First-principles data

At the r²SCAN+rVV10 level, PbSc₂Te₄ (Cmcm) shows a computed E_g of 0.5 eV.
According to HSE, SrTa2O6 (P4/mmm) has a computed E_g of 3.6 eV. When SrTa2O6 (phase not stated) is measured, the band gap is 4.4 eV (powder).
According to B1WC, AsB₃PSb (Imm2) has a computed E_g of 1.4 eV.
At the WC level, Pd₈Pt (I4/mmm) shows a computed E_g of 0.0 eV.
According to r²SCAN+U, Ca₂O₈V₃ (C2/m) has a computed E_g of 1.0 eV.
At the vdW-DF3-opt2 level, B₂GaN₂P (P3m1) (constrained to the AlB₂N₂P lattice) shows a computed E_g of 0.0 eV.
At the HSE level, AuIrO₂ (P6₃/mmc) shows a computed E_g of 2.0 eV.
At the HSE level, CdS₃Zn₂ (Cc) shows a computed E_g of 2.8 eV.
At the LDA level, Ag₂ClI (P3m1) ([11-20] axis strained uniaxially by +0.5%) shows a computed E_g of 0.8 eV.
According to HSE, rhombohedral chromium trichloride has a computed E_g of 3.9 eV. Measurements on it find an optical gap of 1.76 eV (single crystal, low-temperature absorbance).
At the HSE level, Cr₂NbO₈Ti (C222) shows a computed E_g of 0.0 eV.
At the r²SCAN+U level, CuCoO3 (R-3) shows a computed E_g of 1.0 eV.
At the HSE level, Sr3CrO5 (I4/mcm) shows a computed E_g of 3.3 eV.
According to HSE, GePd₂Sr₂ (Fdd2) has a computed E_g of 0.0 eV.
According to M06-SX, Cr₂N₄NbW (P3m1) ((0001)-plane biaxial strain: +1.6%) has a computed E_g of 0.0 eV.
According to HSE, HgSn₂Te₄Zn (C2/m) has a computed E_g of 0.0 eV.
At the r²SCAN level, Ge₄Mn₃RuY₂ (P-4m2) shows a computed E_g of 0.0 eV.
According to HSE, O₄PuRb₂ (I4/mmm) has a computed E_g of 2.5 eV.
At the HSE level, Ni₂Sn₄Zn (C2/m) shows a computed E_g of 0.0 eV.
According to HSE, F₂MgMn₂O₈P₂ (P1) has a computed E_g of 3.2 eV.
At the HSE level, Ga₃In₂P₄Sb (Imm2) (constrained to the Ga₃In₂As₄Sb lattice) shows a computed E_g of 0.3 eV.
According to HISS, Ag₅Pt (P-6m2) has a computed E_g of 0.0 eV.
At the optB88-vdW level, Mn₅Ni (Amm2) shows a computed E_g of 0.0 eV.
At the rSCAN level, BiP₂Sc₃ (P6₃/mmc) shows a computed E_g of 0.0 eV.